Simulation summary

AM05 run on ScTiCu4In2 (P4/mmm, No. 123) finished: density of states within about 0.2 eV of the Fermi level = 0.312 states/eV per atom
vdW-DF-cx run on NpIr2Si2 (P4/nmm), +2.25% uniaxial strain along [001] (remark: not the ground state) finished: density of states within about 0.2 eV of the Fermi level = 1.755 states/eV per atom, spin polarisation near the Fermi level = 71.87 %, largest spin moment on one atom = 3.382 μB
r2SCAN+D3(BJ) run on Ba2IrO4 (I4/mmm) (remark: doubtful: the cells may be in different spin or electronic states, so their differences needn't come from the stated change) finished: density of states within about 0.2 eV of the Fermi level = 0.496 states/eV per atom
HSE06 run on SrPb3 (Pm-3m, No. 221) (remark: doubtful) finished: density of states within about 0.2 eV of the Fermi level = 0.304 states/eV per atom, mean Fermi velocity = 4.929 10⁵ m/s
PBEsol+SOC run on Ti2NiAg (Fm-3m, No. 225) finished: density of states within about 0.2 eV of the Fermi level = 1.726 states/eV per atom
PBEsol run on Hf2Ru6B (Fm-3m, No. 225), lattice fixed to that of Nb2Ru6B finished: density of states within about 0.2 eV of the Fermi level = 1.144 states/eV per atom
PBEsol run on CrAl3 (I4/mmm, No. 139), [001] axis strained uniaxially by -2% (remark: not the ground state) finished: density of states within about 0.2 eV of the Fermi level = 0.521 states/eV per atom, spin polarisation near the Fermi level = 20.68 %, largest spin moment on one atom = 2.056 μB, magnetocrystalline anisotropy (positive for an easy axis) = 0.008 meV/atom, magnetocrystalline anisotropy per volume (positive for an easy axis) = 0.088 MJ/m³, orbital moment of the most magnetic element = -0.006 μB
r2SCAN-L run on MoIr3 (P6_3/mmc, No. 194), [1-100] axis strained uniaxially by +3% finished: density of states within about 0.2 eV of the Fermi level = 0.673 states/eV per atom, energy relative to the unstrained cell = 18.15 meV/atom, uniaxial stress, positive in tension = 13.22 GPa
r2SCAN-L run on Ti2PtPdGa2 (P-6m2, No. 187) finished: density of states within about 0.2 eV of the Fermi level = 0.639 states/eV per atom
BEEF-vdW run on Hf2GeAs3 (P-4m2, No. 115) finished: density of states within about 0.2 eV of the Fermi level = 0.332 states/eV per atom
TPSS run on RePd6Au2 (C2/m, No. 12) finished: density of states within about 0.2 eV of the Fermi level = 1.157 states/eV per atom
LDA run on YZn2O6 (P-31m, No. 162), lattice fixed to that of YMn2O6 (remark: doubtful: the cells may be in different spin or electronic states, so their differences needn't come from the stated change) finished: density of states within about 0.2 eV of the Fermi level = 1.275 states/eV per atom
HISS run on LiNiAl2 (Fm-3m, No. 225) finished: density of states within about 0.2 eV of the Fermi level = 0.186 states/eV per atom, mean Fermi velocity = 12.40 10⁵ m/s
HISS run on LuPd2Ag (P4/mmm, No. 123), lattice fixed to that of ScPd2Ag finished: density of states within about 0.2 eV of the Fermi level = 0.233 states/eV per atom, mean Fermi velocity = 3.602 10⁵ m/s
r2SCAN run on HfNi3 (Pmmn), on the lattice of NbNi3 finished: density of states within about 0.2 eV of the Fermi level = 0.450 states/eV per atom, shear modulus (Hill average) = 87.91 GPa, Young's modulus (Hill average) = 235.5 GPa, Poisson's ratio (Hill average) = 0.339, longitudinal speed of sound in a polycrystal = 5.438 km/s, transverse speed of sound in a polycrystal = 2.681 km/s
WC run on Ni4Au (C2/m, No. 12), lattice fixed to that of Pt4Au finished: density of states within about 0.2 eV of the Fermi level = 1.896 states/eV per atom, spin polarisation near the Fermi level = -80.21 %, largest spin moment on one atom = 0.766 μB
optB86b-vdW run on Hf2ZnN (Cmcm, No. 63) finished: density of states within about 0.2 eV of the Fermi level = 0.418 states/eV per atom
r2SCAN+rVV10 run on Co3Ru (P-6m2, No. 187) finished: density of states within about 0.2 eV of the Fermi level = 0.976 states/eV per atom, mean Fermi velocity = 3.182 10⁵ m/s, spin polarisation near the Fermi level = -28.00 %, largest spin moment on one atom = 1.880 μB
PBEsol run on Au2NiIn (I4/mmm, No. 139), lattice fixed to that of Au2AgIn finished: density of states within about 0.2 eV of the Fermi level = 0.558 states/eV per atom, mean Fermi velocity = 7.056 10⁵ m/s, largest spin moment on one atom = 0.000 μB, Drude plasma energy (mean over directions) = 6.632 eV, Drude plasma energy (in the basal plane) = 6.599 eV, Drude plasma energy (along c) = 6.699 eV
optB88-vdW run on MoGeSi(101) surface (P4/nmm, No. 129), 12.4-Å-thick slab finished: density of states within about 0.2 eV of the Fermi level = 0.385 states/eV per atom
PBEsol run on CaPdAl6 (P4/mmm), -2.4% biaxial strain in the (001) plane, other dimensions held finished: density of states within about 0.2 eV of the Fermi level = 0.290 states/eV per atom, energy relative to the unstrained cell = 12.06 meV/atom, mean in-plane stress, positive in tension = -4.480 GPa
HSE06 run on LaMgAg (I4/mmm, No. 139) finished: density of states within about 0.2 eV of the Fermi level = 0.760 states/eV per atom
PBEsol run on SnGe2C (R3m), +2% biaxial strain in the (0001) plane finished: density of states within about 0.2 eV of the Fermi level = 0.071 states/eV per atom, energy relative to the unstrained cell = 9.619 meV/atom, mean in-plane stress, positive in tension = 3.870 GPa
r2SCAN run on Heusler TiCo2Al, +2.4% (001) biaxial strain finished: density of states within about 0.2 eV of the Fermi level = 0.317 states/eV per atom, mean Fermi velocity = 4.090 10⁵ m/s, spin polarisation near the Fermi level = 97.34 %, largest spin moment on one atom = 0.845 μB, energy relative to the unstrained cell = 14.33 meV/atom, mean in-plane stress, positive in tension = 7.459 GPa [observed: unstrained TiCo2Al (Fm-3m): ordered moment = 0.35 μB (for Co)]
LDA run on Y3AsS2(10-10) surface (P-3m1, No. 164), 13.6-Å-thick slab finished: density of states within about 0.2 eV of the Fermi level = 0.448 states/eV per atom
r2SCAN run on Sc3AsSeS (Imm2, No. 44), -1.5% biaxial strain parallel to (001), zero out-of-plane strain finished: density of states within about 0.2 eV of the Fermi level = 0.432 states/eV per atom, energy relative to the unstrained cell = 6.427 meV/atom, mean in-plane stress, positive in tension = -3.663 GPa
r2SCAN run on Pt2Ni3Al5 (P4/mmm) finished: density of states within about 0.2 eV of the Fermi level = 0.376 states/eV per atom
r2SCAN run on ZnRh2Ga (Fm-3m, No. 225) finished: density of states within about 0.2 eV of the Fermi level = 0.267 states/eV per atom, mean Fermi velocity = 8.002 10⁵ m/s
PBEsol run on HfFeCoIn (F-43m) finished: density of states within about 0.2 eV of the Fermi level = 0.321 states/eV per atom, mean Fermi velocity = 2.277 10⁵ m/s, shear modulus (Hill average) = 101.2 GPa, Young's modulus (Hill average) = 256.5 GPa, elastic constant C11 = 301.4 GPa, elastic constant C12 = 125.1 GPa
optB88-vdW run on Pt7In (Fm-3m, No. 225) (remark: doubtful) finished: density of states within about 0.2 eV of the Fermi level = 1.117 states/eV per atom
HSE06 run on Fe2CoPdNi4 (P4/mmm, No. 123) finished: density of states within about 0.2 eV of the Fermi level = 0.279 states/eV per atom, spin polarisation near the Fermi level = -42.60 %, largest spin moment on one atom = 3.556 μB
OFR2 run on Fe3Al (I4/mmm, No. 139), NM calculation finished: density of states within about 0.2 eV of the Fermi level = 2.059 states/eV per atom